First-principles data

Calculations on GeIn$_2$S$_4$ [Pnma, No. 62] with r2SCAN meta-GGA yield an average volume per atom of 22.7 Å3/atom.
Calculations on Ag (silver) with optB88-vdW yield an average volume per atom of 17.8 Å3/atom. Measurements on it find a volume of 17.05 Å³/atom (293 K, diffraction).
With DFT-LDA, we obtain for TaPt3 [Pm-3m] an average volume per atom of 15.1 Å3/atom. Measurements on TaPt3 (Pmmn) find a volume of 15.39 Å³/atom (diffraction).
Calculations on KLaO$_6$Sn$_2$ [Imm2, No. 44] with LC-ωPBE yield an average volume per atom of 13.0 Å3/atom.
Calculations on Ru$_3$Ti$_2$V [P4/mmm, No. 123] with r2SCAN meta-GGA yield an average volume per atom of 14.1 Å3/atom.
Calculations on Ba$_3$O$_{12}$Sn$_4$Sr [Pmmm, No. 47] with r2SCANh yield an average volume per atom of 13.8 Å3/atom.
Calculations on Hf$_2$InN [P6$_3$/mmc, No. 194] (+2% biaxial strain in the (11-20) plane) with HSE06 hybrid DFT yield an average volume per atom of 17.3 Å3/atom.
With r2SCAN+rVV10, we obtain for GeTa$_8$ [I4/mmm, No. 139] an average volume per atom of 17.6 Å3/atom.
With r2SCAN meta-GGA, we obtain for Ge$_7$Hf$_4$In [I-4m2, No. 119] an average volume per atom of 18.2 Å3/atom.
With GGA-PBEsol, we obtain for BaCdNaP [P4/nmm, No. 129] an average volume per atom of 27.7 Å3/atom.
With GGA-PBEsol, we obtain for Ag$_2$CaNi$_2$Si$_4$Sr [C222, No. 21] an average volume per atom of 17.2 Å3/atom.
Calculations on AlAs$_2$In$_3$N$_2$ [Pmm2, No. 25] with GGA-PBEsol yield an average volume per atom of 19.5 Å3/atom.
With OFR2, we obtain for L12 Ir$_3$Ti (+1% biaxial strain in the (001) plane) an average volume per atom of 14.3 Å3/atom. Measurements on unstrained Ir3Ti (Pm-3m) find a volume of 14.21 Å³/atom (diffraction).
With HSE06 hybrid DFT, we obtain for LiAuH2 [R-3m] an average volume per atom of 10.8 Å3/atom.
With GGA-PBEsol, we obtain for InPaRu$_2$ [Fm-3m, No. 225] (-0.8% biaxial strain in the (001) plane) an average volume per atom of 18.0 Å3/atom.
With mBEEF, we obtain for Ag2B [Fm-3m] an average volume per atom of 14.5 Å3/atom.
With GGA-PBEsol, we obtain for AuCaMnSi$_2$ [I-4m2, No. 119] an average volume per atom of 17.4 Å3/atom.
Calculations on Ge$_3$Se$_3$SnTe [R3m, No. 160] with r2SCAN meta-GGA yield an average volume per atom of 25.9 Å3/atom.
With r2SCAN+rVV10, we obtain for PuI2F [R3m] an average volume per atom of 29.7 Å3/atom.
Calculations on ordered Cd$_{0.5}$Zn$_{0.5}$Te [R3m, No. 160] with r2SCAN+rVV10 yield an average volume per atom of 31.3 Å3/atom.
With GGA-PBEsol, we obtain for CaCs$_2$MgP$_2$ [P-4m2, No. 115] an average volume per atom of 30.6 Å3/atom.
Calculations on CoGe (cobalt monogermanide) [C2/m, No. 12] with r2SCAN meta-GGA yield an average volume per atom of 12.2 Å3/atom.
Calculations on Ba4SbBr3 [P2/c] with r2SCAN+rVV10 yield an average volume per atom of 37.9 Å3/atom.
Calculations on CuF$_2$O$_2$Sr$_2$ [I4/mmm, No. 139] with r2SCAN meta-GGA yield an average volume per atom of 14.3 Å3/atom.